Computed values

rhombohedral Y3AuZn8 (R3m) / r²SCAN / unscreened free-electron (Drude) plasma energy 3.21 eV / minimum unscreened plasma energy over polarizations 2.90 eV / lowest volume plasmon energy Ep 13.21 eV / −Re(ε)/Im(ε) at a wavelength of 633 nm 0.39 / solar absorptance αs (opaque) 34 % / light transmittance τv of a 10 nm layer 23 %
tetragonal LaIr2Sn2 (P4/nmm) / r²SCAN / imaginary part of the dielectric constant due to interband transitions at 3 eV 11 / imaginary part of the dielectric constant due to interband transitions at 5 eV 8.2
α-iron(III) fluoride / r2SCAN+rVV10 / B0 32 GPa; vs lab value: bulk modulus 14 GPa (time-of-flight neutron powder diffraction to 8.28 GPa)
paraelectric antimony sulfoiodide / optB86b-vdW / C11 33.2 GPa
rhombohedral Ag7PaSe6 (R3) / r²SCAN / ΔHf -0.49 eV/atom
trigonal RbCrVI6 (P312) / r2SCAN+U+rVV10 / on-site magnetic moment m_Cr 3.24 Bohr magnetons / on-site magnetic moment m_V 2.65 Bohr magnetons / on-site magnetic moment m_I -0.06 Bohr magnetons
trigonal NbMo3SSe7 (P3m1), (0001) biaxial strain, ε = -1.6% / r2SCAN+rVV10 / out-of-plane strain ε⊥ for the (0001) orientation 0.702 %
zincblende gallium arsenide (F-43m), Be–vacancy complex (BeGa–VAs) / r²SCAN (remark: the host may rearrange around Be_Ga–v_As(-2); v_As can rearrange into a lower defect) / binding energy of the complex for Be(Ga) (q = -1) + V(As) (q = -1) ⇌ (Be(Ga)-V(As)) (q = -2) (positive if bound) -0.07 eV
monoclinic Cs8KYZr3Sb4As4 (C2) / an independent-particle absorption spectrum (r2SCAN, shifted to HSE06's gap) / calculated absorption onset relative to the band gap 0.18 eV
triclinic Ba2Cu2AlF12 (P-1) / r²SCAN / 1D u_rms(Ba) at 0 K 0.040 Å / 1D u_rms(Cu) at 0 K 0.040 Å / 1D u_rms(Al) at 0 K 0.045 Å / 1D u_rms(F) at 0 K 0.063 Å
zincblende boron arsenide, Sn hopping between interstitial positions, net charge 0 / RPA+ on HSE06's orbitals (remark: The program warned of gap_may_close; this method missed its lab check) / three-dimensional diffusion barrier 2.74 eV
C20H34N4O18U2 (P-1) / HSE06 / calculated VBM–CBM gap 3.05 eV